Compound & Space group & System & Method & Calculated bandgap energy [eV] & experiment \\
\hline
monoclinic CuAuBi$_{2}$Te$_{6}$ & Cm & - & DFT (r2SCAN) & 0.32 & - \\
monoclinic ordered CdAs$_{1.5}$P$_{0.5}$ & C2 & - & GW (G0W0 from PBE) & 0.81 & - \\
triplite-type Co$_{2}$(PO$_{4}$)F & - & - & hybrid DFT (HSE06) & 4.89 & - \\
cubic IrNi & Pm-3m & - & DFT (r2SCAN) & 0.00 & - \\
monoclinic NaAgF$_{2}$ & P2$_{1}$/m & +2% uniaxial deformation along [100], cell otherwise fixed & DFT-PBEsol & 0.73 & - \\
Ba2VO4 & P21/c & - & r2SCANh & 1.80 & - \\
orthorhombic Y$_{4}$SiTe$_{3}$ & Cmmm & - & hybrid DFT (HSE06) & 0.00 & - \\
SiC & Imm2 & - & GW (G0W0 from r2SCAN) & 1.29 & SiC (4H, P63mc): band gap = 3.3 eV (indirect) \\
tetragonal scandium monosilicate & I4$_{1}$/amd & - & hybrid DFT (HSE06) & 4.52 & - \\
rhombohedral Be$_{4}$ZnTe$_{5}$ & R-3m & - & DFT (r2SCAN) & 0.00 & - \\
ScSbTe3 & Pnma & - & DD-RSH-CAM with spin-orbit coupling & 0.99 & - \\
tetragonal ordered AgIn$_{0.5}$Ga$_{0.5}$Se$_{2}$ & I-4 & - & DFT (r2SCAN) & 0.62 & AgIn0.5Ga0.5Se2 (alloy, I-42d): band gap = 1.4 eV (optical transmission edge) \\